First-principles data

1. Gd₃PuB₂₄ in #123: r2SCAN volume 10 Å³ per atom
2. ordered Hf₀.₅Ti₀.₅O₂ in #141: r²SCAN+U volume 12 Å³ per atom
3. Pd5Sn2 in Cccm: r2SCAN volume 17 Å³ per atom
4. LaScNi₂Al₄ in #38: MACE-MPA-0 (machine-learned potential) volume 18 Å³ per atom
5. MgTiCl₆ in #148: r2SCAN volume 23 Å³ per atom
6. Pb₄Sn₂SeSTe₄ in #5: r2SCAN volume 32 Å³ per atom
7. PdPt2Bi2 in R-3m, +1% biaxial strain in the (0001) plane: PBEsol volume 21 Å³ per atom
8. AuCu₂Zn in #123: r2SCAN volume 14 Å³ per atom
9. Sc2NiAgC in P4/mmm: r2SCAN volume 15 Å³ per atom
10. HgHfBr₆ in #148: LDA volume 27 Å³ per atom
11. C14H10N4S4 in P-1, at 1 GPa: rVV10 volume 10 Å³ per atom
12. K₂AgAsI₆ in #146: r²SCAN+rVV10 volume 39 Å³ per atom
13. Mg₂NiAu₈ in #71: r2SCAN volume 17 Å³ per atom
14. C₁₂S₂Cl₁₀ in #15: r²SCAN+rVV10 volume 18 Å³ per atom [lab value: volume = 18.77 Å³/atom (298 K, diffraction)]
15. FeTeSe in Pmn21: r2SCAN volume 22 Å³ per atom
16. Au₃Ag in #139: HSE06 volume 18 Å³ per atom